We ran rVV10 on NbSnS$_2$Se$_2$ [P$\bar{3}$m1] and found that its ΔH$_f$ is -0.62 eV per atom. When ordered ScTe$_{0.5}$Se$_{0.5}$ [P6$_3$/mmc] is calculated with PBEsol, the ΔH$_f$ is -1.51 eV per atom. When Ag$_2$Cd$_2$SnSe$_5$ [C2/m] is calculated with r2SCAN+rVV10, the ΔH$_f$ is -0.42 eV per atom. When BaTeSe$_2$ [P4mm] is calculated with LDA, the ΔH$_f$ is -1.07 eV per atom. When Sr$_2$ThZrN$_4$ [P2/m] is calculated with r2SCAN, the ΔH$_f$ is -1.50 eV per atom. Measurements on ScNi2 (Fd-3m) find a formation enthalpy of -129 kJ/mol (by direct synthesis calorimetry). When ScNi$_2$ [Fd$\bar{3}$m] is calculated with vdW-DF2, the ΔH$_f$ is -0.55 eV per atom. We ran r2SCAN on Sc$_5$Al$_2$As [I4/mcm] and found that its ΔH$_f$ is -0.60 eV per atom. We ran r2SCAN on Sr2Pt4CuGe3 [P-4m2] and found that its ΔH$_f$ is -0.78 eV per atom.